Simulation summary

1. tetragonal Cs4LiPu3O12 (space group I4/m): r²SCAN+U V_zz(Cs) 8.16 ×10²¹ V/m², EFG asymmetry parameter η at the Cs site 0.35, Cs quadrupolar coupling constant C_Q (absolute value) 0.677 MHz, highest zero-field quadrupole resonance frequency of the Cs nuclei 0.143 MHz, V_zz(Li) -0.049 ×10²¹ V/m², EFG asymmetry parameter η at the Li site 0.00
2. monoclinic C13H11N3O3 (space group Pc): r²SCAN+rVV10 2p-projected electron count per C site in the occupied bands 2.7, normalized first moment of the occupied C 2p projected density of states about the VBM -5.25 eV, 1s-projected electron count per H site in the occupied bands 0.6, normalized first moment of the occupied H 1s projected density of states about the VBM -6.48 eV, 2p-projected electron count per O site in the occupied bands 4.5, normalized first moment of the occupied O 2p projected density of states about the VBM -4.47 eV
3. orthorhombic Y4Se3SCl4 (space group Fmm2): r²SCAN+D3(BJ) average volume per atom 28.1 Å^3/atom
4. SnF2 (space group P42/mnm): r2SCAN m_e* 0.94 m0
5. Sc2CF2 (space group P-3m1), at 300 K: r²SCAN+rVV10 median v_g of heat-carrying phonons along the direction of lowest κ 2.4 km/s, median phonon lifetime (heat-carrying modes, minimum-κ direction) 2.4 ps
6. orthorhombic Sr2Fe2O5 (space group Ima2): HSE06 computed direct gap E_g^dir 3.29 eV; vs observed: Sr2Fe2O5 (Ima2): band gap = 2.0 eV (film, optical transmission edge)
7. CaCuHg2F8 (space group P-1): r2SCAN m_e* at 15° from [1−10] 0.60 m0, m_e* at 15° from [111] 1.1 m0, m_e* at 7° from [11−1] 1.6 m0
8. Pt7Ag5 (space group P2/m), neutral Pt vacancy (next to 7 Ag and 5 Pt), 24-atom cell: r2SCAN density of electronic states g(E) within roughly 0.4 eV on either side of the Fermi level 0.764 states/eV per atom
9. orthorhombic Li2CdSnS4 (space group Pmn21), Al dopant on a Sn site (AlSn): r²SCAN with HSE06 band edges E_ZPL (electron capture, initial charge 0) 2.08 eV, relaxation energy E_rel (electron capture, initial charge 0) 1.00 eV, mean energy of the phonons coupled to electron capture by a center of charge 0 31 meV, lower limit on the Huang–Rhys factor for electron capture by a center of charge 0 31.6, configuration-coordinate crossing-point barrier for electron capture by the 0 charge state 0.29 eV, emission peak energy for radiative electron capture in charge state 0 1.08 eV
10. hexagonal BaNiCuSi (space group P-6m2): r2SCAN electrical resistivity at 300 K 20.5 μΩ-cm
11. rhombohedral Mg2Pd3In (space group R-3m): MACE-MPA-0 (machine-learned potential) wavenumber of the lowest-lying optical phonon at the Brillouin zone centre (negative if imaginary) -54.79 cm-1
12. orthorhombic Y4Cu3In (space group Pmm2): r2SCAN elastic stiffness C11 81.9 GPa, elastic stiffness C12 52.0 GPa, elastic stiffness C13 59.3 GPa, elastic stiffness C22 106 GPa, elastic stiffness C23 52.4 GPa, elastic stiffness C33 97.8 GPa
13. orthorhombic ordered Sr0.5Ca0.5NiIn2 (space group Amm2): r2SCAN lightness (L*) 76, CIE 1976 a* coordinate 0.00, yellowness (b*) -2, CIE 1976 a,b chroma 3
14. monoclinic Zn(N3)2 (space group P21/c), P dopant on a N site (PN), crystallographic site 4e, x/a = 0.41, y/b = 0.57, z/c = 0.82: HSE06 (+1/0) level relative to the valence band maximum 0.86 eV, (+1/0) level's depth below the conduction band minimum 4.04 eV, (0/−1) level relative to the valence band maximum 2.79 eV, (0/−1) level's depth below the conduction band minimum 2.12 eV, (−1/−2) level relative to the valence band maximum 3.69 eV, (−1/−2) level's depth below the conduction band minimum 1.21 eV
15. monoclinic BiFeO3 (space group C2/c), 300 K: r²SCAN+U frequency at 50% cumulative lattice thermal conductivity for 100 nm grains 67 cm-1, frequency at 90% cumulative lattice thermal conductivity for 100 nm grains 295 cm-1
16. ScCr2Te4 (space group C2/m): r²SCAN+rVV10 abs(m_spin) on Sc (SOC) 0.18 Bohr magnetons, abs(m_spin) on Cr (SOC) 3.43 Bohr magnetons, abs(m_spin) on Te (SOC) 0.13 Bohr magnetons, net spin moment with SOC 7.02 μB per formula unit
17. orthorhombic Fe3Pd13 (space group Amm2): r2SCAN elastic stiffness C11 234 GPa, elastic stiffness C12 170 GPa, elastic stiffness C13 148 GPa, elastic stiffness C22 229 GPa, elastic stiffness C23 156 GPa, elastic stiffness C33 229 GPa
18. rhombohedral FrCmPo2 (space group R-3m): HSE06 computed direct gap E_g^dir 1.81 eV
19. LiNbO3-type ZnTiO3 (space group R3c), Ir dopant on a Ti site (IrTi), 1/8 substitution: r2SCAN substitutional energy 8.17 eV
20. orthorhombic LaPt2In5 (space group Immm): r2SCAN avg. Bader vol. (La) 24.5 Å3, avg. Bader vol. (Pt) 26.1 Å3, avg. Bader vol. (In) 21.5 Å3
21. AgMgCr4Se8 (space group F-43m), at 300 K: r2SCAN median heat-carrier MFP 120 nm, median group speed of heat-conducting phonon modes 2.0 km/s, median lifetime of the phonons responsible for heat conduction 42 ps
22. TaN (space group P-62m), +1.6% biaxial strain in the (0001) plane, other dimensions held: PET-OMat-S (machine-learned potential) wavenumber of the lowest-lying optical phonon at the Brillouin zone centre (negative if imaginary) 150.1 cm-1
23. cubic YCu4In (110) surface (space group F-43m), half a layer of Cu termination above YCu2In: r2SCAN isotropic part of the surface stress tensor (positive for tension) 1.4 N/m
24. orthorhombic Hf2ZrN4 (space group Cmcm), electron carriers: r²SCAN with spin–orbit coupling (remark: The undoped crystal's own electrons and holes change the coefficient by 10 μV/K or more up to 10¹⁸ per cm³ at 300 K, up to 10¹⁹ at 600 K and up to 10²⁰ at 900 K, and the second set's often at heavier doping and lower temperature too. Those values hang on the gap, and on giving electrons and holes the same relaxation time. r2SCAN usually makes a gap too narrow. HSE06 gives these bands a gap of 0.72 eV) thermopower at 300 K for a doping level of 1e+18 cm⁻³ -411 μV/K, thermopower at 300 K for a doping level of 1e+19 cm⁻³ -242 μV/K, thermopower at 300 K for a doping level of 1e+20 cm⁻³ -90 μV/K, thermopower at 300 K for a doping level of 1e+21 cm⁻³ -22 μV/K
25. rhombohedral CrZr3Te8 (space group R-3m): r²SCAN+rVV10 average QTAIM charge of Cr 1.00 e, average QTAIM charge of Zr 1.75 e, average QTAIM charge of Te -0.78 e
26. rhombohedral Cm6WO12 (space group R-3): r²SCAN shifted to the HSE06 gap absorption threshold for vertical transitions at α = 1 μm⁻¹ 3.48 eV, computed onset–gap separation (E_onset − E_gap) 0.12 eV, absorption threshold for vertical transitions at α = 10 μm⁻¹ 4.08 eV, α at 589 nm (direct transitions only) 0.00 per μm, η_max of an ideal 0.5 μm thick solar cell (direct transitions only) 1.3 %
27. YScGa6 (space group P4/mmm): r2SCAN average volume per atom 18.0 Å^3/atom
28. monoclinic As2Se2S (001) surface (space group C2/m), As termination above Se, from the bulk band edges: HSE06 VBM depth below vacuum 5.00 eV
29. alpha-BiTaO4, Cl dopant on an O site (ClO), Wyckoff site 8e at 0.14, 0.7, 0.01, growth conditions giving the lowest defect formation energy: r²SCAN with HSE06 band edges (remark: further charges may be stable) formation energy E_f of the defect with charge +1 for a Fermi level at the top of the valence band -1.20 eV
30. Ta5NbSn2 (space group P-4m2): r2SCAN V_zz(Nb) 4.11 ×10²¹ V/m², EFG asymmetry parameter η at the Nb site 0.00, Nb quadrupolar coupling constant C_Q (absolute value) 31.8 MHz, highest zero-field quadrupole resonance frequency of the Nb nuclei 5.30 MHz, V_zz(Sn) -1.04 ×10²¹ V/m², EFG asymmetry parameter η at the Sn site 0.09
31. orthorhombic Si2CGe (space group Fmm2), -2.4% axial strain in the [001] direction: HSE06 wavenumber of the lowest-lying optical phonon at the Brillouin zone centre (negative if imaginary) 159.4 cm-1
32. triclinic ordered AgZnAl0.5Ga0.5Se3 (space group P1), -4.5% [010] uniaxial strain, lateral dimensions fixed: r2SCAN m_e* 0.14 m0